Simulation summary

CuH2Se2O6 (P21/c), for T = 300 K by r²SCAN+rVV10 → third-order anharmonic force in classically sampled thermal configurations as a percent of the harmonic force 17
zinc blende AlAs (F-43m), O(As)-H(i) by DFT (r2SCAN) → metastable charge-state transition level (2+/+) referenced to the VBM 0.54 eV
Zn4SeTe3 (P-43m) by RS-DDH → computed largest energy gap near the Fermi level 1.983 eV, computed occupied-unoccupied gap 1.983 eV
In3SbS6 (P21/m) by r²SCAN and r²SCAN+rVV10 (remark: has imaginary modes) → electronic contribution to the dielectric constant 8.41, real part of the refractive index 2.90, n_max − n_min 0.473, electronic zero-frequency reflectivity R(0) 0.237, electronic polarizability 39.0 Å³ per formula unit, wavenumber of the highest-lying longitudinal polar phonon 361 cm^-1
Ga5PdMg (P4/mmm) by DFT (r2SCAN) → mean atoms-in-molecules (AIM) charge on Mg 1.62 e, mean atoms-in-molecules (AIM) charge on Pd -0.92 e, mean atoms-in-molecules (AIM) charge on Ga -0.14 e
Se5S (C2), temperature: 600, bands: hse06, carriers: holes, doping: 19 by phonons at Γ and the response to a field (r²SCAN) → static relative permittivity supplied to AMSET 7.8
Nb2MnRu (Fm-3m) by rMS-RPBEl (remark: doubtful) → N(E) within ~0.2 eV of EF 0.735 states/eV per atom
CaAl12O19 (P63/mmc), (10-12) surface, ending in half a plane of Al over AlO by DFT (r2SCAN) → surface relaxation Δz of the outer Al atoms (relative to the slab center, outward positive) -0.61 Å
TiCsGeI6 (C2) by hybrid DFT (HSE06) → maximum absolute site-projected moment within Ti spheres 0.93 μ_B
C15 ZrCo2 (Fd-3m), +1.5% biaxial strain in the (001) plane by MACE-MPA-0 (machine-learned potential) → V/N 14.0 Å3/atom; vs experiment: unstrained ZrCo2 (Fd-3m): volume 13.89 Å³/atom (diffraction)
Zr2CS (R3m) by DFT-PBEsol → computed band gap 0.00 eV; vs experiment: Zr2CS (211 MAX phase, hexagonal, P63/mmc): band gap 0 eV (metallic, no gap)
LaSb3Te7Se2 (C2221), gap: HSE06, wavelength: 589, thickness: 50 by r²SCAN with independent particles and HSE06's gap → polarization anisotropy of the absorption onset 0.03 eV, abs. coeff. (589 nm) 49.38 per μm, theoretical maximum solar cell efficiency for a film 50 nm thick 27.4 %, high-frequency dielectric constant ε∞ in the independent-particle approximation 18.66
Pb2HgO2Cl2 (C2/m), at 300 K by r²SCAN+rVV10 → third-order anharmonic force in classically sampled thermal configurations as a percent of the harmonic force 20, 100 × τ_4ph⁻¹/τ_total⁻¹ for heat-carrying modes 25, off-diagonal contribution to lattice thermal conductivity in percent 18
InMgY3 (Cmcm) by DFT (r2SCAN) → elastic stiffness C11 102 GPa, elastic stiffness C12 44.3 GPa, elastic stiffness C13 9.2 GPa, elastic stiffness C22 62.7 GPa, elastic stiffness C23 44.0 GPa, elastic stiffness C33 103 GPa
Au11CuSr (C2/m) by DFT (r2SCAN) → ρλ along the worst axis 20.7 ×10⁻¹⁶ Ω m²
IrVHf (Imma) by DFT (r2SCAN) (remark: metallic, and in good metals electrons carry most of the heat) → Pugh's ratio B/G 2.43, P-wave velocity VP 4.93 km/s, transverse wave speed cT 2.54 km/s, mean acoustic wave velocity 2.85 km/s, ΘD 335 K, lower limit of lattice thermal conductivity 0.87 W/(m·K)
Cr2Sr6Li2ON8 (P-1) by DFT (r2SCAN) → elastic stiffness C44 58.1 GPa, elastic stiffness C55 48.4 GPa, elastic stiffness C66 55.4 GPa, elastic stiffness C14 0.8 GPa, elastic stiffness C15 4.4 GPa, elastic stiffness C16 -1.9 GPa
In2Ba4Te2Se5 (P4/mbm) by r²SCAN and r²SCAN+rVV10 → εs 13.5
Ga2Zn9Ca3 (Immm) by DFT (r2SCAN) → average atomic basin volume of calcium from Bader analysis 13.9 Å3, average atomic basin volume of zinc from Bader analysis 19.3 Å3, average atomic basin volume of gallium from Bader analysis 20.2 Å3
MoMgRa2O6 (Fm-3m) by DFT (r2SCAN) → phonon cutoff frequency 745 cm^-1, mean phonon frequency 310 cm^-1, Debye temperature from the first moment of the phonon density of states 595 K, max. phononic bandgap width 45 cm^-1, zero-point energy 57.7 meV atom⁻¹, specific heat cv at 298 K 0.302 J/g·K
TiBaSi2O7 (C2) by DFT (r2SCAN) → magnitude of the Ti quadrupole coupling constant 39.8 MHz, maximum titanium nuclear quadrupole resonance (NQR) frequency 8.48 MHz, Vzz(Si) -3.84 ×10²¹ V/m², (Vxx − Vyy)/Vzz at the Si site 0.54
ScSb (100)/InN (11-20) junction by r²SCAN+rVV10 (remark: this method failed a lab check: work of separation) → work of separation W_sep 2.42 J/m²
Rb2H4TeO6 (C2/c) by hybrid DFT (HSE06) → computed minimum vertical gap between the valence and conduction bands 4.78 eV, computed band-gap energy (incl. SOC) 4.78 eV, computed minimum vertical band gap in the presence of SOC 4.78 eV
CrLaOS2 (Pnma) by DFT (r2SCAN) → shear elastic modulus 52.5 GPa, elastic modulus 134 GPa, transverse contraction ratio 0.27, ρ_calc 5.09 g/cm³, bulk modulus of elasticity 97.1 GPa, Ranganathan–Ostoja-Starzewski anisotropy index 0.19
SrGeSe2 (P21/c) by r²SCAN+rVV10 → ρ_calc 4.81 g/cm³, formation energy with respect to competing phases 48 meV atom⁻¹, cohesive energy per atom 4.14 eV per atom
ZnCd5S5Se (Cm) by DFT (r2SCAN) → a-axis lattice constant 15.30 Å, unit-cell edge length b 4.113 Å, cell length c 9.833 Å
Ga2SeS (R3m), sheet, 3-layer by r²SCAN+D3(BJ) → cleavage energy 0.28 J/m²
Fe5Co4Al (P4/mmm) by DFT (r2SCAN) → ρ_calc 7.85 g/cm³, formation energy with respect to competing phases 14 meV atom⁻¹, cohesive energy per atom 4.82 eV per atom, DOS at the Fermi level 0.32 per eV per atom
beta-AlNaO2, for T = 600 K by DFT (r2SCAN) → 50% quantile of the κL-weighted phonon frequency distribution 73 cm^-1, 90% quantile of the κL-weighted phonon frequency distribution 254 cm^-1
C16H48Ge4Ga2P2 (P-1) by r²SCAN+rVV10 → V/N 9.8 Å3/atom
GaAuCu2 (I-4m2) by DFT (r2SCAN) → ε2 at 3 eV excluding the intraband (Drude) term 10, ε2 at 5 eV excluding the intraband (Drude) term 6.9
Bi6Au3Pt (P21/c) by r²SCAN+rVV10 → heat of formation -0.03 eV per atom